Computed values

Cs2Pa2Se5 [Cmce] by r2SCAN+rVV10 → net magnetization 0.00 μB/atom
MgTaOs2 [Fm-3m] by DFT (r2SCAN) → net magnetization 0.00 μB/atom
Ba2TcO4 [I4/mmm] by DFT (r2SCAN) → net magnetization 0.00 μB/atom
K3Pa2UN6 [C2/m] by DFT (r2SCAN) → net magnetization 0.00 μB/atom
Co2Ir [I4/mcm] by hybrid DFT (HSE06) → net magnetization 1.76 μB/atom
K4Fe3F12 [C2/m] by r2SCAN+U → net magnetization 0.32 μB/atom [experiment: K4Fe3F12 (R-3m): net moment = 0.285 μB/atom (at 10 K, by magnetisation and neutron diffraction, on a powder)]
HgCd3S4 [P-43m] by hybrid DFT (HSE06) → net magnetization 0.00 μB/atom
Ti3CdC2 [R-3m] by DFT (r2SCAN) → net magnetization 0.00 μB/atom
filled skutterudite CeFe4P12 [Im-3] by DFT (r2SCAN) → net magnetization 0.00 μB/atom
TiNb4C4 [I4/m] by DFT (r2SCAN) → net magnetization 0.00 μB/atom
Heusler Pd2MnSb [Fm-3m] by DFT (r2SCAN) → net magnetization 1.11 μB/atom [experiment: saturation moment per atom = 1.1 μB (L2_1 Heusler)]
Ti6Ni5Ga [P-1] by DFT (r2SCAN) → net magnetization 0.22 μB/atom
Li3MnSc2S6 [C2/m] by DFT (r2SCAN) → net magnetization 0.33 μB/atom
Co6AgAl [R-3m] by DFT (r2SCAN) → net magnetization 1.40 μB/atom
Ba2Mn2Bi2O [P63/mmc] by r2SCAN+rVV10 → net magnetization 0.00 μB/atom
rutile iron(II) fluoride [P42/mnm] by revTPSS (remark: in its own antiferromagnetic order) → net magnetization 0.00 μB/atom [experiment: FeF2 (amorphous): saturation moment per atom = 1.3 μB (film, approximate; saturated at high field, below 21 K, magnetization)]
Co3PdNi4 [Pmm2] by optPBE-vdW → net magnetization 0.96 μB/atom
Ce3Pu2O9 [I-4m2] by r2SCAN+U → net magnetization 0.71 μB/atom
CoPt5, (110) surface slab, about 8 Å thick ({100} on the underlying cubic axes), with Fe for the outermost Co by DFT (PBEsol) → net magnetization 0.56 μB/atom
Nb5Cr4Al [P4/mmm] by DFT (r2SCAN) → net magnetization 0.00 μB/atom
CsCrTe2 [R3m], at 1.5 GPa by SCAN → net magnetization 0.75 μB/atom
CdI2-type manganese(II) iodide by r2SCAN+U+rVV10 → net magnetization 0.00 μB/atom
RhNi7 [Fm-3m] by r2SCAN+rVV10 → net magnetization 0.76 μB/atom
CsZnMnF6 [Imma] by r2SCAN+U → net magnetization 0.00 μB/atom
CuAl8 [I4/mmm] by DFT (r2SCAN) → net magnetization 0.00 μB/atom
Rb2PbO3 [C2/m] by DFT (r2SCAN) → net magnetization 0.00 μB/atom
C10H12CuN4O6S2 [P-1] by r2SCAN+rVV10 → net magnetization 0.03 μB/atom
Sr3La3Zn2RuO12 [Cm] by DFT (r2SCAN) → net magnetization 0.00 μB/atom
La5CoRh [P21/m] by DFT (r2SCAN) → net magnetization 0.05 μB/atom
Zn2AlO2N [Cmc21] by HSE06+D3 → net magnetization 0.00 μB/atom
Y4P2Se [R-3m] by r2SCAN+rVV10 → net magnetization 0.00 μB/atom
BaMnAs2O8 [C2/m] by DFT (PBEsol) → net magnetization 0.25 μB/atom